We ran DFT (r2SCAN) on UPt<sub>2</sub>Si<sub>2</sub> (uranium platinum silicide) (P4/nmm) and found that its energy above the hull (EAH) is 0.0 meV per atom, its cohesive energy E<sub>c</sub> is 6.21 eV per atom, its D(E<sub>F</sub>) is 0.48 per eV per atom, its bare electronic specific heat coefficient γ is 5.60 mJ/(mol K²), its calculated density is 12.97 g/cm³ and its formation energy per atom including spin-orbit coupling is -0.961 eV per atom. Experimentally, UPt2Si2 (P4/nmm) has a Sommerfeld coefficient of 32 mJ/(mol K²) (roughly).

When MgSc<sub>3</sub>Ni<sub>2</sub> intermetallic (P4/mmm) is calculated with PBEsol+DMFT, the coefficient of the T-linear term in the electronic heat capacity is 11.952 mJ/(mol K²).